First-principles data

Within r2SCAN, Rh3EuB2 [P6/mmm, #191] is found to have a ρ_calc of 10.03 g/cm^3, a decomposition energy ΔEd (compound minus competing phases) of -13 meV per atom, a cohesive energy of 5.82 eV/atom and a density of states at the Fermi energy of 0.42 per eV per atom.
UTeO6 [Cmcm, #63] was studied in HSE06+D3, where its total magnetic moment per atom equals 0.0 μB/atom.
Within r2SCAN, ZnCl2 [P-31m, #162] is found to have an average volume per atom of 20 Å^3/atom. As measured, ZnCl2 (P21/c) has a volume of 25.33 Å³/atom (diffraction).
Within MACE-MPA-0+D3(BJ) (machine-learned potential), a sheet of Zr3S4Se2 [C2/m] (2 layers) is found to have an energy of cleavage of 0.4 J/m2.